Measured properties

formula, source, cell volume [Å³]
"Zr2V3Al (alloy, P63/mmc, Z = 2, 295 K, powder XRD)", measured, 208.9
"C3H2 (C2/c, 120 atoms per cell, 125 K, diffraction)", measured, 1138
"Cu2O (Pn-3m, 6 atoms per cell)", measured, 76.77
"Th3Ge2 (tetragonal, P4/mbm, Z = 2)", measured, 264.9
"Mn5As4H22O26 (P-1, Z = 1, diffraction)", measured, 560.3
"Ta5Ge3 (β, Mo5Si3 type, I4/mcm, 32 atoms per cell)", measured, 516
"YbCoB5O10 (P21/c, 68 atoms per cell, diffraction)", measured, 609.5
"CuBiSeO (P4/nmm, 8 atoms per cell, 293 K, neutron powder diffraction)", measured, 138
"KCrH4C4O10 (C2/m, 40 atoms per cell, 298 K, diffraction)", measured, 471.8
"Fe3O4 (Fd-3m, Z = 8, 10 K, diffraction)", measured, 589.6
"ZrRuSi (Fe2P type, P-62m, 9 atoms per cell, 298 K)", measured, 142.1
"MnH6C4N6O3 (P21/c, Z = 4, 123 K, diffraction)", measured, 940.3
"UH2C5N2O6 (C2/c, Z = 8, 298 K, diffraction)", measured, 1572
"Na3AlAs2 (Ibam, 24 atoms per cell)", measured, 584.1
"EuIrP (P213, 12 atoms per cell, single crystal, single-crystal X-ray diffraction)", measured, 246.7
"AuSbYb (GaGeLi type, P63mc, 6 atoms per cell)", measured, 144.5